Calculated properties

scheelite-type CaMoO$_{4}$ by r2SCAN meta-GGA => cell volume per atom 13.0 Å³ per atom; vs experimental value: volume = 12.99 Å³/atom (298 K, diffraction)